Computed values

Crystal, Symmetry, Case, Functional, Calculated electronic band gap [eV], measured
SnSiO4, P2_1, +3.6% uniaxial strain parallel to [100], HSE06@PBE, 4.23, -
GaInN2, R3m, -, PBE0@PBE, 1.77, "In0.5Ga0.5N (alloy, wurtzite, P63mc): band gap = 1.75 eV (film, 295 K, optical absorption)"
sphalerite ZnSe, -, -, SCAN, 1.83, "band gap = 2.67 eV (300 K, direct)"
Ba2MnRuO6, I4/mmm, -, r2SCAN+U, 0.00, -
BN, F-43m, "-4.5% (001) biaxial strain, out-of-plane dimension fixed", GFN1-xTB (tight binding), 10.36, "unstrained BN (cubic, F-43m): band gap = 6.0 eV"
Hg2Ta2O7, C2/c, -, HSE06, 2.74, Hg2Ta2O7 (Fd-3m): band gap = 1.8 eV
TeO2, P212121, -, DD-r2SCANH with spin-orbit coupling, 4.66, "TeO2 (P41212): optical gap = 3.69 eV (from a Tauc plot for an indirect gap, at room temperature, by diffuse reflectance, on a powder)"
matlockite-type BiOCl, -, -, HSE06, 3.60, band gap = 3.3 eV
Li2PbSiO4, I-42m, -, DD-r2SCANH with spin-orbit coupling, 4.72, -
BaPtF6, R-3, -, DD-r2SCANH with spin-orbit coupling, 7.15, -
GeSi5, Imm2, -, GW (G₀W₀@PBE), 1.04, -
TlKPb2I6, P4/mmm, lattice fixed to that of CsKPb2I6, HSE06, 1.97, -
Ni3PdSi4, Pm, -, LDA, 0.00, -
V2O5, Cc, -, r2SCAN, 1.90, "V2O5 (orthorhombic alpha-V2O5, Pmmn): optical gap = 2.47 eV (powder, UV-Vis absorption)"
zincblende CdTe, -, -, PBE, 0.56, band gap = 1.45 eV (bulk)
Hg2SbF6, Cmmm, -, r2SCAN+rVV10, 0.00, -
L12 ScAl3, -, at a pressure of 2.5 GPa, LDA, 0.00, -
Cu3TaSe4, P-43m, -, HSE06, 2.51, "band gap = 2.43 eV (powder, optical absorption)"
Ra2IrH4, P4_2/mnm, -, r2SCAN, 0.00, -
Cs2AgAlC6, Amm2, -, evGW0, 5.13, -
Zr4PdZn, I422, -, r2SCAN, 0.00, -
Hf2SnSiO8, P-1, (010) in-plane biaxial strain of -0.5%, HSE06@PBE, 4.89, -
Ga2GeS4, P-3m1, -, HSE06, 1.53, -
BaZnPF, P4/nmm, -, HSE06, 1.23, -